Computed values

orthorhombic La2PdPt (space group Amm2) by r2SCAN => D(EF) 0.73 per eV per atom
monoclinic PbLa2F8 (space group C2/m) by r2SCAN => Eg (r2SCAN, no SOC) 5.91 eV
Pm-3m SrTl(100) on Cmcm BaZnOS(010) by r2SCAN+rVV10 (remark: this method failed a lab check: work of separation) => W_sep 0.669 J m-2
rhombohedral Pb2TmSbO6 (space group R-3), conduction electrons by r2SCAN + SOC => thermopower S with 1e+18 carriers/cm³ at 900 K -647 uV/K, thermopower S with 1e+19 carriers/cm³ at 900 K -450 uV/K, thermopower S with 1e+20 carriers/cm³ at 900 K -256 uV/K, thermopower S with 1e+21 carriers/cm³ at 900 K -98 uV/K
Sc3Hf4NbN8 (space group R-3m) by r2SCAN => calculated energy band gap 0.00 eV
Cu3TeS4 (space group Pmn21) by r2SCAN => mean atomic volume 19.8 Å3/atom
trigonal CsTlCeCl6 (space group P-31c) by r2SCAN+rVV10 => Ce-site Vzz 1.71 ×10²¹ V/m², (Vxx − Vyy)/Vzz at the Ce site 0.00, Cl-site Vzz 3.33 ×10²¹ V/m², (Vxx − Vyy)/Vzz at the Cl site 0.62, magnitude of the Cl quadrupole coupling constant 6.58 MHz, highest Cl NQR frequency 3.49 MHz
triclinic C10H9NO2Se (space group P-1) by r2SCAN+rVV10 shifted to the HSE06 gap => long-wavelength limit of the optical refractive index n∞ 1.88, optical permittivity ε_opt 3.52, optical constant n at 589 nm 1.95, long-wavelength Δn 0.484, birefringence at a wavelength of 589 nm 0.566, Abbe number 15
Ca2NiAu3Ga4 (space group P-4m2), +2.4% biaxial strain in the (100) plane by MACE-MPA-0 (machine-learned potential) => mean atomic volume 20.3 Å3/atom
orthorhombic In2GeS (space group Pmm2) by r2SCAN => mean atomic volume 27.8 Å3/atom
triclinic C10H9ClN4S (space group P-1) by r2SCAN+rVV10 => energy separation ΔE to the next valence band 0.09 eV
tetragonal Ba3Ti2O7 (space group I4/mmm) by r2SCAN (remark: has imaginary modes) => minimum phonon frequency (negative if imaginary) -165 cm^-1, high-frequency edge of the phonon DOS 732 cm^-1, ωLO,max at Γ 643 cm^-1
monoclinic Sc4BBr3Cl2 (space group C2/m) by r2SCAN => unscreened free-carrier plasma energy ħω_p 1.99 eV, minimum unscreened ħω_p over polarizations 0.62 eV, lowest volume plasmon energy Ep 1.21 eV, transparency bandwidth above the plasmon resonance 0.04 eV, solar-weighted absorptance of an optically thick sample 73 %, visible light transmittance of a 10 nm film 60 %
(110) tetragonal VPd2Ag surface (space group P4/mmm), film 5.9 angstroms in thickness by r2SCAN => electronic density of states near the Fermi level (within about 0.2 eV) 0.883 states/eV per atom
orthorhombic ZrBi (space group Cmcm) by r2SCAN => 4d-projected local density of states at the Fermi level per eV per zirconium atom 1.02, 6s-projected local density of states at the Fermi level per eV per bismuth atom 0.010, 6p-projected local density of states at the Fermi level per eV per bismuth atom 0.17
trigonal MgZnBeTe3 (space group P31), pH: 7 by a Pourbaix diagram (r2SCAN+rVV10, with tabulated energies of ions and oxides) => thermodynamic driving force for aqueous decomposition at pH 7 and a potential of 1.23 V 3.78 eV/atom, fraction of atoms, not counting oxygen and hydrogen, that pass into solution or the gas phase at pH 7 and a potential of 1.23 V 57 %, volume of O-bearing solid corrosion products normalized to the volume of material consumed (pH 7, 1.23 V) 0.4